DFT results

MgZnMnSiO6 (Cmce)
functional: r2SCAN+U
energy above hull: 100 meV/atom
density: 4.20 g/cm³

CrO₆PaPd (P3̄1c, #163)
functional: r2SCAN
energy above hull: 189 meV/atom
cohesive energy: 5.63 eV/atom
density: 7.74 g/cm³
formation energy with spin-orbit coupling: -2.198 eV/atom

CdMgTe₂ (P4̄m2, #115)
functional: r2SCAN+rVV10
energy above hull: 3 meV/atom
cohesive energy: 2.81 eV/atom
density: 4.79 g/cm³
formation energy with spin-orbit coupling: -0.762 eV/atom

C13H11BrN2O (P-1)
functional: r2SCAN+rVV10
energy above hull: 266 meV/atom
cohesive energy: 5.05 eV/atom
density: 1.75 g/cm³

RbPd2H (Fd-3m)
functional: r2SCAN
energy above hull: 0.0 meV/atom
cohesive energy: 3.02 eV/atom
density: 6.96 g/cm³

Br₈PuRbSr₂ (P2/m, #10)
functional: r2SCAN+rVV10
energy above hull: 85 meV/atom
cohesive energy: 3.82 eV/atom
density: 4.18 g/cm³
formation energy with spin-orbit coupling: -2.116 eV/atom

AlCrO₆V₂ (R3, #146)
functional: r2SCAN+U
energy above hull: 27 meV/atom
density: 4.78 g/cm³

CrK₂S₄Sc (P2/m, #10)
functional: r2SCAN
energy above hull: 26 meV/atom
cohesive energy: 4.25 eV/atom
density: 2.90 g/cm³

Cu₂GeSe₃ (copper germanium selenide) (Cc, #9)
functional: r2SCAN
energy above hull: 12 meV/atom
cohesive energy: 3.50 eV/atom
density: 5.61 g/cm³
lab value: Cu2GeSe3 (Imm2): density = 5.57 g/cm³

Br₆NaRb₂Sc (Fm3̄m, #225)
functional: r2SCAN+rVV10
energy above hull: 11 meV/atom
cohesive energy: 3.56 eV/atom
density: 3.71 g/cm³

PoRbS₃ (P1̄, #2)
functional: r2SCAN+rVV10
energy above hull: 0.0 meV/atom
cohesive energy: 3.05 eV/atom
density: 4.42 g/cm³
formation energy with spin-orbit coupling: -0.475 eV/atom

Ga₇Te₁₀ (R32, #155)
functional: r2SCAN+rVV10
energy above hull: 0.0 meV/atom
cohesive energy: 3.11 eV/atom
density: 5.48 g/cm³
formation energy with spin-orbit coupling: -0.380 eV/atom
lab value: formation enthalpy = -958 kJ/mol (relying on a tabulated enthalpy of Ga₂Te₃, at 298 K, by the electromotive force method)

AgSnSbSe3 (P21/m)
functional: r2SCAN+rVV10
energy above hull: 73 meV/atom
cohesive energy: 3.17 eV/atom
density: 6.26 g/cm³
formation energy with spin-orbit coupling: -0.239 eV/atom

Bi₂MgO₆Pd (P2₁/c, #14)
functional: r2SCAN
energy above hull: 23 meV/atom
cohesive energy: 4.13 eV/atom
density: 8.63 g/cm³
formation energy with spin-orbit coupling: -1.297 eV/atom

Mg₂N₄SrTc (Pmn2₁, #31)
functional: r2SCAN
energy above hull: 23 meV/atom
cohesive energy: 4.59 eV/atom
density: 4.14 g/cm³

CsI5 (Cmcm)
functional: r2SCAN+rVV10
energy above hull: 35 meV/atom
cohesive energy: 1.95 eV/atom
density: 4.59 g/cm³
formation energy with spin-orbit coupling: -0.601 eV/atom

Co₃O₁₄P₄ (P1̄, #2)
functional: r2SCAN+U
energy above hull: 87 meV/atom
density: 3.31 g/cm³

Ba₂Cu₅LaS₆ (C2/m, #12)
functional: r2SCAN
energy above hull: 5 meV/atom
cohesive energy: 4.53 eV/atom
density: 5.25 g/cm³

C₁₉H₁₅NO₅ (P1̄, #2)
functional: r2SCAN+rVV10
energy above hull: 233 meV/atom
cohesive energy: 5.24 eV/atom
density: 1.49 g/cm³

CrFO₄Tl (C2/m, #12)
functional: r2SCAN
energy above hull: 39 meV/atom
cohesive energy: 4.08 eV/atom
density: 4.91 g/cm³
formation energy with spin-orbit coupling: -1.515 eV/atom

Sr2Ga2F10·H2O (Cmce)
functional: r2SCAN
energy above hull: 0.0 meV/atom
cohesive energy: 4.59 eV/atom
density: 4.26 g/cm³

O₉Sr₄Ta₂ (Pbcn, #60)
functional: r2SCAN
energy above hull: 83 meV/atom
cohesive energy: 6.44 eV/atom
density: 6.19 g/cm³
formation energy with spin-orbit coupling: -3.191 eV/atom

FrLaS₂ (R3̄m, #166)
functional: r2SCAN+rVV10
energy above hull: 0.0 meV/atom
density: 5.34 g/cm³
formation energy with spin-orbit coupling: -2.152 eV/atom

CoMgO₆Si₂ orthopyroxene
functional: r2SCAN+U
energy above hull: 0.0 meV/atom
density: 3.72 g/cm³